Computed values

| formula | symmetry | case | theory | atomic volume [Å^3/atom] | experimental value |
|---|---|---|---|---|---|
| Cd2Bi | P63/mmc, hexagonal | under 1.5 GPa | SevenNet-0 (machine-learned potential) | 26.2 | - |
| PtBe12 | I4/mmm, tetragonal | - | GGA-PBE | 8.4 | - |
| LaPtSi3 | I4mm, tetragonal | - | r²SCAN | 18.4 | - |
| Ge3Si | P-4m2, tetragonal | - | r²SCAN | 22.1 | - |
| Cd2Si7P7Te2 | P-3, trigonal | - | r2SCAN+rVV10 | 24.0 | - |
| MnCl2 | P-3m1, trigonal | - | r2SCAN+rVV10 | 22.4 | - |
| TlS | I4/mcm, tetragonal | - | GGA-PBE | 27.9 | volume 25.76 Å³/atom (diffraction) |
| RbNbO3 | Imma | - | r2SCAN+rVV10 | 20.8 | RbNbO3 (P-1): volume 17.24 Å³/atom (diffraction) |
| ScGe2Cl6F | P-6m2 | - | rev-vdW-DF2 | 25.6 | - |
| ZnTi4As4Se | I4/mmm, tetragonal | - | SevenNet-l3i5 (machine-learned potential) | 20.7 | - |
| TlInS2 | I4/mcm, tetragonal | - | PET-OMat-S (machine-learned potential) | 27.1 | TlInS2 (P63/mmc): volume 23.43 Å³/atom (diffraction) |
| DyRu2P2 | I4/mmm | - | r²SCAN | 15.5 | - |
| δ-TiH2 | Fm-3m, cubic | - | r²SCAN | 7.1 | volume 7.42 Å³/atom (diffraction) |
| BaSbCl | P4/nmm, tetragonal | - | r²SCAN | 31.9 | - |
| Li | Fm-3m, cubic | biaxially strained by +3.6% in the (110) plane | MEAM (force field) | 22.4 | unstrained Li (Fm-3m): volume 21.35 Å³/atom (diffraction) |
| Ni5Sb | R32, rhombohedral | - | r²SCAN | 11.9 | - |